First-principles data

crystal  symmetry  case  measured  method  remark  average volume per atom [Å3/atom]
GaN  R3m  +1.6% biaxial strain parallel to (0001)  unstrained GaN (P63mc): volume 11.52 Å³/atom (diffraction)  PET-MAD-S 1.6 (machine-learned potential)  -  11.7
Cu2CdSiSe4  I-42m  -  -  DFT-PBEsol  -  21.9
B8Ni17  Fm-3m  -  -  revTPSS  -  9.2
K2Na2OSe  P4mm  -  -  DFT-PBEsol  -  22.2
TaV3C  C2/m  -  -  DFT-r2SCAN  -  12.9
Ni4InSn7  Amm2  -  -  PET-OMat-S (machine-learned potential)  -  19.2
AgNaS4SnZn  I-4  -  -  DFT-PBEsol  -  23.2
Ag2AuPt  R3m  -  -  DFT-PBEsol  -  16.1
double perovskite Ba2LuO6Ru  -  initialized in the R-3 phase  volume 14.15 Å³/atom (diffraction)  DFT-HSE06  not the ground state  14.2
Mg3NiO4  Pm-3m  -  -  DFT-r2SCAN  -  9.2
N4Sc2W  Pnma  -  -  HSEsol  -  12.7
NdO2  C2/m  -  -  SevenNet-0 (machine-learned potential)  -  14.8
O2Ti  I4/mmm  -  O2Ti (P42/mnm): volume 10.41 Å³/atom (diffraction)  r2SCAN+U  -  17.6
As2Cr3Fe3Ge  P-62m  -  -  DFT-r2SCAN  doubtful: it relaxed to a cell whose proportions differ from the given one's by over 8%  13.9
Nb7Ru  Im-3m  -  -  DFT-PBEsol  -  16.9
Ca5CuGa4  P4/mmm  -  -  DFT-r2SCAN  -  23.9
Pt9ZnAl2  P4/mmm  -  -  DFT-r2SCAN  -  14.7
CuGdRbTe3  Cmcm  -  -  r2SCAN+rVV10  -  32.7
Cu2InZr  P63/mmc  -  Cu2InZr (Fm-3m): volume 16.15 Å³/atom (diffraction)  DFT-r2SCAN  -  16.7
Ag2F2SSeSr2  R3m  -  -  r2SCAN+rVV10  -  20.5
NiNb2Te2O10  P-1  -  -  r2SCAN+U  -  12.7
delafossite PdCoO2  R-3m  -1% uniaxial strain along [0001]  -  DFT-PBEsol  -  10.0
CuGeLa3Se7  P63  -  volume 25.46 Å³/atom (diffraction)  RPBE  -  27.2
AlGaIn2Te4  C2  -  -  DFT-r2SCAN  -  35.5
Cd2I6LiNa  Cm  -  -  r2SCAN+D3(BJ)  -  37.1
AlPoSn  R-3m  -  -  r2SCAN+rVV10  -  34.1
tetragonal SrSnO3  I4/mcm  -  SrSnO3 (Pnma): volume 13.13 Å³/atom (diffraction)  SevenNet-0 (machine-learned potential)  -  13.8
La6AsPSe4  C2/m  -  -  DFT-r2SCAN  -  28.6
CuPt2Ti2  Fmm2  -  -  EAM (force field)  -  15.0
Ag4Co  I4/m  -  -  DFT-HSE06  -  17.0
Hf3ZrC4  P4/mmm  -  -  WC  -  12.4
MoZr5  Cmmm  -  -  DFT-r2SCAN  -  21.9